r2SCAN shifted to the HSE06 gap gives BaSr4Co2N4 in P4/ncc a refractive index at 589 nm (across c) of 2.45 and a refractive index at 589 nm (along c) of 2.70.
r2SCAN+U shifted to the HSE06 gap gives manganese tungstate (MnWO4) in Cmcm a refractive index at 589 nm (along a) of 1.97, a refractive index at 589 nm (along b) of 2.01 and a refractive index at 589 nm (along c) of 1.98. Measurements on MnWO4 (P2/c) find a refractive index of 2.24 (at 589 nm, mean index, averaged over directions). Measurements on MnWO4 (huebnerite, P2/c) find a refractive index of 2.22 (at 589 nm).
r2SCAN+rVV10 shifted to the HSE06 gap predicts that InPuSn2Cl8 in P-1 has a refractive index at 589 nm (nearly perpendicular to the bc plane) of 1.95, a refractive index at 589 nm (at 29° from b) of 1.98 and a refractive index at 589 nm (at 23° from c) of 2.02.
r2SCAN+rVV10 shifted to the HSE06 gap gives Cs4RbCuO2Se in P4/mmm a refractive index at 589 nm (across c) of 1.90 and a refractive index at 589 nm (along c) of 1.93.
r2SCAN+rVV10 shifted to the HSE06 gap predicts that IOF3 in P212121 has a refractive index at 589 nm (along a) of 1.83, a refractive index at 589 nm (along b) of 1.79 and a refractive index at 589 nm (along c) of 1.88.
r2SCAN shifted to the HSE06 gap gives NaPd(SO4)2 in C2/m a refractive index at 589 nm (at 44° from c) of 1.92, a refractive index at 589 nm (at 45° from a) of 2.16 and a refractive index at 589 nm (along b) of 2.19.
r2SCAN+rVV10 shifted to the HSE06 gap gives C16H16Cl2O2Sn in Cc a refractive index at 589 nm (at 11° from c) of 1.75, a refractive index at 589 nm (along b) of 1.75 and a refractive index at 589 nm (at 14° from a) of 1.79.
r2SCAN+rVV10 shifted to the HSE06 gap gives C10H12I2N2 in P-1 a refractive index at 589 nm (nearly perpendicular to the bc plane) of 1.77, a refractive index at 589 nm (at 30° from c) of 2.00 and a refractive index at 589 nm (at 8° from b) of 2.14.
r2SCAN+rVV10 shifted to the HSE06 gap gives NiAl2S4 in R-3m a refractive index at 589 nm (across c) of 2.60 and a refractive index at 589 nm (along c) of 2.52.
r2SCAN+rVV10 shifted to the HSE06 gap gives NaCmSe2 in R-3m a refractive index at 589 nm (across c) of 2.74 and a refractive index at 589 nm (along c) of 2.49.
r2SCAN+rVV10 shifted to the HSE06 gap gives Sb3AsS6 in Cmc2_1 a refractive index at 589 nm (along a) of 3.30, a refractive index at 589 nm (along b) of 3.60 and a refractive index at 589 nm (along c) of 3.45.
r2SCAN+rVV10 shifted to the HSE06 gap predicts that thallium chloride (TlCl) in Cmcm has a refractive index at 589 nm (along a) of 2.25, a refractive index at 589 nm (along b) of 2.35 and a refractive index at 589 nm (along c) of 2.39. In the lab, TlCl (Pm-3m) shows a refractive index of 2.136 (high-frequency electronic limit, n infinity) and a refractive index of 2.247 (at 589 nm).
r2SCAN shifted to the HSE06 gap gives Rb2Na4Be2O5 in P42/mnm a refractive index at 589 nm (across c) of 1.66 and a refractive index at 589 nm (along c) of 1.65.
r2SCAN+rVV10 shifted to the HSE06 gap predicts that KBiCdCl6 in P-31c has a refractive index at 589 nm (across c) of 1.91 and a refractive index at 589 nm (along c) of 1.87.
r2SCAN shifted to the HSE06 gap predicts that Cs2Mo2O5(HAsO4)2·H2O in P-1 has a refractive index at 589 nm (at 7° from b) of 1.75, a refractive index at 589 nm (at 41° from c) of 1.82 and a refractive index at 589 nm (at 29° from a) of 1.86.
r2SCAN+U shifted to the HSE06 gap gives LiNi(CO3)(SO4) in P21 a refractive index at 589 nm (along b) of 1.66, a refractive index at 589 nm (nearly perpendicular to the bc plane) of 2.10 and a refractive index at 589 nm (at 8° from c) of 2.95.